Calculated properties

| Crystal | Space group | System | Functional | Remark | Result | expt. |
|---|---|---|---|---|---|---|
| USrBa2O6 | R-3, no. 148 | - | DFT-r2SCAN | - | Sr NQCC (absolute value) 31.8 MHz; highest nuclear quadrupole resonance frequency of strontium 5.30 MHz; EFG Vzz (U) 9.09 ×10²¹ V/m²; EFG asymmetry parameter η at the U site 0.00; EFG Vzz (O) -0.96 ×10²¹ V/m²; EFG asymmetry parameter η at the O site 0.75 | - |
| ikunolite (Bi4S3) | R-3m, no. 166 | - | optB86b-vdW | - | ρ_calc 7.83 g cm⁻³; total density of states (TDOS) at EF 0.16 per eV per atom | density = 7.97 g/cm³ (ikunolite, natural mineral, about 8% of S replaced by Se, X-ray cell) |
| SbBS3 | P213, no. 198 | NSP calculation | r²SCAN+rVV10 | - | ΔHf -0.39 eV/atom | - |
| HfO2 | P42/nmc, no. 137 | +2% uniaxial deformation along [110] | DFT-r2SCAN | without LO-TO splitting | maximum zone-center phonon frequency (no LO-TO splitting) 661 cm-1 | unstrained HfO2 (P21/c): highest zone-centre phonon = 773 cm⁻¹ (Raman scattering) |
| antiperovskite SnLa3N | - | - | r²SCAN+rVV10 | - | density of states at the Fermi level with spin-orbit coupling 0.62 per eV per atom | - |
| wurtzite ZnO | P63mc, no. 186 | Ag(Zn) defect | r²SCAN, against HSE06's band edges | - | acceptor level above the VBM 1.44 eV; deepest defect energy level (above the VBM or below the CBM, whichever is closer) 1.09 eV; peak emission energy Eem of the defect 0.44 eV; classical carrier capture barrier ΔEb 0.07 eV | - |
| GaSc2N3 | Immm, no. 71 | biaxially strained by +1.2% in the (001) plane | rev-vdW-DF2 | - | calculated lowest direct band-gap energy E_dir 1.743 eV | - |
| Zn2SrBaF8 | I-4, no. 82 | mobile electrons | HSE06 + spin-orbit coupling | - | thermopower at 900 K for a doping level of 1e+18 cm⁻³ -560 uV/K; thermopower at 900 K for a doping level of 1e+19 cm⁻³ -363 uV/K; thermopower at 900 K for a doping level of 1e+20 cm⁻³ -177 uV/K | - |